Calculations on FeNiB2 [I41md, tetragonal] with r²SCAN yield a formation energy of -0.25 eV per atom.
With r²SCAN, we obtain for AgCu(SeO3)2 [P21/m, monoclinic] a largest atomic moment of 0.69 μB and a magnetisation of 0.00 T.
In experiments on Ba2Cu2Cd2S5 (C2/m), the band gap is 2.21 eV (UV-vis diffuse reflectance). With HSE06, we obtain for Ba2Cu2Cd2S5 [C2/m] a theoretical least direct gap of 2.16 eV, a density of 5.08 g/cm³ and an energy above competing phases of 11 meV/atom.
With vdW-DF3-opt2, we obtain for potassium hexahydridoplatinate(IV) [Fm-3m, cubic] a theoretical band gap of 3.75 eV.
With PBEsol, we obtain for ordered In0.5Al0.5N [P3m1, trigonal] an electron effective mass of 0.14 electron masses.
Calculations on LiMnP [Fddd, orthorhombic] with r²SCAN+rVV10, averaged at 300 K yield a mean hole mass of 1.16 mₑ.
Calculations on LiTiPd2 [I4/mmm, tetragonal] with r²SCAN, from the optical spectrum yield a plasma energy of the free electrons of 4.31 eV.
Calculations on potassium dititanate [C2/m, monoclinic] with r²SCAN+rVV10 yield a density of 3.05 g/cm³, an energy above competing phases of 12 meV/atom and a cohesive energy of 5.83 eV/atom.
With PBE, we obtain for MgTiO3 [R32] a hole mass (harmonic mean over directions) of 1.125 m_e.
With PBEsol, we obtain for Pt2GeSi [P4mm] a transverse speed of sound in a polycrystal of 2.263 km/s and an elastic Debye temperature of 306.1 K.
Calculations on CrAsO4 [Cmcm] with r²SCAN yield a largest atomic moment of 2.38 μB, a magnetisation of 0.00 T and a lead of parallel spins over the best other order of -11 meV per magnetic atom.
Calculations on Mg2AlO2(PO4) [C2/m, monoclinic] with r²SCAN yield a hole self-trapping energy of 1.59 eV and a depth of the self-trapped hole's level of 3.48 eV.
Calculations on SnTe2S6 [P-3, trigonal] (spin-restricted) with PBE yield a density of 3.47 g/cm³ and a cohesive energy of 3.01 eV/atom.
Calculations on Zr2TiNbAl2 [P-6m2, hexagonal] with r²SCAN yield a magnetic moment of 0.00 μB per atom.
With AM05, we obtain for CsLaTi2Se6 [P-6m2] (on the lattice of CsLaZr2Se6) a theoretical band gap of 0.00 eV.
Calculations on GaAs: GaAs with 3 As removed, in charge state −1, structure e7af58 with PBEsol yield an energy from the start of -0.52 eV.
Calculations on a nanosheet of epsilon-molybdic anhydride (3 layers thick) with rVV10 yield a cleavage energy of 0.44 J/m².
With HSE06, we obtain for NbOBrF2 [Pc, monoclinic] a theoretical least direct gap of 2.37 eV.
Calculations on MoZn7 [Fm-3m, cubic] with r²SCAN yield a magnetic moment of 0.00 μB per atom.
Calculations on CdZn2SSe2 [I-4m2, tetragonal] with PBEsol yield a lowest optical phonon at the zone centre (negative if imaginary) of 49.61 cm⁻¹.
Calculations on NaAcTi2O6 [Amm2, orthorhombic] with HSE06 yield a theoretical least direct gap of 3.75 eV.
With r²SCAN+U+rVV10, we obtain for TiVBr6 [C2, monoclinic] a density of 4.28 g/cm³ and an energy above competing phases of 4 meV/atom.
With r²SCAN+D4, we obtain for (PCl3)(P4O9) [Cm, monoclinic] a density of 2.13 g/cm³ and an energy above competing phases of 54 meV/atom.
Experimentally, unstrained C (P63/mmc) has a volume of 8.82 Å³/atom (diffraction). Calculations on hexagonal graphite (carbon) (ε_biax = +1.2% in the (0001) plane) with LDA yield a volume of 8.8 Å³ per atom.